Simulation summary

According to HSE, tetragonal ordered Ga0.5Al1.5O3 (I41/amd, tetragonal) has a calculated band gap of 4.95 eV. When Ga0.5Al1.5O3 (alloy, R-3c) is measured, the band gap is 7.88 eV (film, XPS energy-loss onset).

At the r²SCAN+rVV10 level, triclinic GaIBr (P1, triclinic) shows an energy above hull of 10 meV/atom, a cohesive energy of 2.65 eV/atom, a density of 4.18 g/cm³ and a formation energy with spin-orbit coupling of -0.650 eV/atom.

At the HSE level, rhombohedral NaCeIn2I6 (R3, rhombohedral) shows a sizes of the largest moments within atomic spheres (Ce) of 1.01 μB.

At the PET-OMat-S (machine-learned potential) level, Heusler TiCo2Ge shows a volume of 12.4 Å³ per atom.

According to r²SCAN+rVV10, non-crystalline 67In2O3-33Ga2O3 (mol%) (remark: a learned potential made the glass) has a density of 6.365 g/cm³, a Young's modulus of 101.299 GPa, a mean coordination of the cations of 5.225, a mean bond length of 2.080 Å and a formation energy of -1.838 eV/atom.

At the r²SCAN level, delta-Al3Ni2 (P-3m1, trigonal) (strained +2.25% in shear between [1-100] and [0001]) shows a calculated band gap of 0.00 eV.

According to r²SCAN, rhombohedral Y3In4 (R-3, rhombohedral) has a reflectance (450 nm) of 55 %, a reflectance (550 nm) of 57 %, a reflectance (633 nm) of 58 % and a reflectance (650 nm) of 58 %.

At the r²SCAN shifted to the HSE06 gap level, orthorhombic KAsH2 (Pmmn, orthorhombic) shows a calculated onset above band gap of 0.04 eV, an onset of direct absorption at 10 per μm of 3.29 eV, a direct absorption at 589 nm of 0.00 per μm and an efficiency of an ideal solar cell 0.5 μm thick by direct absorption of 10.5 %.

According to HSE, tetragonal K2GeClBr5 (I4mm, tetragonal) has a formation energy of -1.24 eV per atom.

At the r²SCAN+rVV10 with HSE06 band edges level, Fm-3m HfO2(110) on Cmc21 Si2N2O(110) shows a valence offset (film less substrate) of -0.20 eV and a conduction offset (film less substrate) of -1.42 eV.

According to HSE, orthorhombic MnInGaO4 (Imma, orthorhombic) has a calculated least direct gap of 1.44 eV.

According to r²SCAN, orthorhombic NiPd2Te2 (Ibam, orthorhombic) has a colour CIELAB (L*) of 81, a colour CIELAB (a*) of 1, a colour CIELAB (b*) of 7 and a colour CIELAB (C*) of 7.

According to HSE, Li2Si2O5 (Ccc2) has a calculated least direct gap of 7.24 eV.

According to r²SCAN, tetragonal LaNiAl5 (P4/mmm, tetragonal) has a volume of 18.5 Å³ per atom.

At the r²SCAN level, trigonal Au2Zn7 (P-3m1, trigonal) shows a states at the Fermi level of 0.20 per eV per atom.

According to PET-OMAD-S (machine-learned potential), Ca2Au3Ga (Pmm2) has a lowest optical phonon at the zone centre (negative if imaginary) of 48.35 cm⁻¹.